Computed values

* iron thiochromite (FeCr2S4) (C2/m), pressurized to 12 GPa: PBEsol+DMFT γel 14.343 mJ/(mol K²)
* Fe-Ir compound FeIr4 (C2/m), -2% (001) biaxial strain: PBEsol+DMFT γel 20.810 mJ/(mol K²)
* V-Mn-Fe-Mg compound VMnFeMg (F-43m): PBEsol+DMFT γel 48.64 mJ/(mol K²)
* delafossite PdCoO2 (R-3m), +3.6% shear deformation between [11-20] and [1-100]: PBEsol+DMFT γel 1.400 mJ/(mol K²); vs lab value: unstrained PdCoO2 (R-3m): Sommerfeld coefficient 1.28 mJ/(mol K²)
* Rh-Cu-Ni-Al compound Rh6CuNiAl4 (I4/mmm), -1.2% (001) biaxial strain: PBEsol+DMFT γel 30.49 mJ/(mol K²)
* Ir-Ni compound IrNi7 (Fm-3m): PBEsol+DMFT γel 84.96 mJ/(mol K²)
* scandium iron cobalt carbide (ScFeCo2C) (P4/mmm): PBEsol+DMFT γel 20.435 mJ/(mol K²)
* tantalum cobalt germanide (TaCo4Ge5) (P4/mmm): PBEsol+DMFT γel 35.57 mJ/(mol K²)
* lead titanium bismuth selenide (Pb2TiBiSe6) (R-3), -3% (0001) biaxial strain: PBEsol+DMFT γel 8.89 mJ/(mol K²)
* PtPdSn4 (P4/mmm): PBEsol+DMFT γel 4.926 mJ/(mol K²)
* Ni3P, (001) film, about 10 Å thick, with Co for the outermost Ni: PBEsol+DMFT γel 16.740 mJ/(mol K²)
* AgNi3AuSn (R3m): PBEsol+DMFT γel 34.176 mJ/(mol K²)
* V-Pd-Pt compound V2Pd5Pt (I4/mmm): PBEsol+DMFT γel 119.44 mJ/(mol K²)
* iron titanium silicide (FeTi2Si2) (P4/mbm), lattice fixed to that of FeTi2Ge2: PBEsol+DMFT γel 27.010 mJ/(mol K²)
* ScRhCu2 (P4/mmm): PBEsol+DMFT γel 1.592 mJ/(mol K²)
* Sc-Co-Cu compound Sc3CoCu2 (Cmmm), (010) facet, d_slab = 20.2 Å: PBEsol+DMFT γel 11.712 mJ/(mol K²)
* yttrium chromium carbide (Y2Cr2C3) (C2/m), (010) facet, d_slab = 6.7 Å: PBEsol+DMFT γel 15.267 mJ/(mol K²)
* Rh-Ni-Cu compound RhNi5Cu6 (P2/m), (001) facet, d_slab = 12.3 Å: PBEsol+DMFT γel 87.94 mJ/(mol K²)
* Ti-Ag-In compound TiAgIn, (11-20) thin film, around 9 angstroms thick, outermost silver swapped out for gold: PBEsol+DMFT γel 9.318 mJ/(mol K²)
* Ta-Ru-Pd compound TaRuPd4 (F-43m): PBEsol+DMFT γel 51.468 mJ/(mol K²)
* W2V2STe7 (P3m1): PBEsol+DMFT γel 46.21 mJ/(mol K²)
* silver nickel vanadium sulfide (AgNi2VS4) (P-42m), ε_[110] = +1.2%, uniaxial: PBEsol+DMFT γel 65.008 mJ/(mol K²)
* Ru-Rh-Ni compound RuRh4Ni5 (P3m1): PBEsol+DMFT γel 70.40 mJ/(mol K²)
* VSnS2Se2 (C2/m): PBEsol+DMFT γel 23.010 mJ/(mol K²)
* copper gallium tungsten oxide (CuGaW2O6) (R3), +0.8% (0001) biaxial strain: PBEsol+DMFT γel 13.78 mJ/(mol K²)
* Sc-Pt-Co compound ScPtCo2 (P4/mmm), pressurized to 10 GPa: PBEsol+DMFT γel 39.448 mJ/(mol K²)
* Ru2InPb3 (Fmmm): PBEsol+DMFT γel 15.324 mJ/(mol K²)
* Co-Ni compound CoNi5 (Cmmm): PBEsol+DMFT γel 151.38 mJ/(mol K²)
* hafnium nickel sulfide (HfNi4S4) (I-42m): PBEsol+DMFT γel 58.689 mJ/(mol K²)
* titanium zirconium vanadium telluride (TiZrVTe6) (Cm), lattice fixed to that of HfZrVTe6: PBEsol+DMFT γel 58.185 mJ/(mol K²)
* Sc-Ni-Ga compound ScNiGa (P6_3/mmc): PBEsol+DMFT γel 4.188 mJ/(mol K²)
* iron palladium nitride (FePdN2) (I-42d): PBEsol+DMFT γel 9.248 mJ/(mol K²)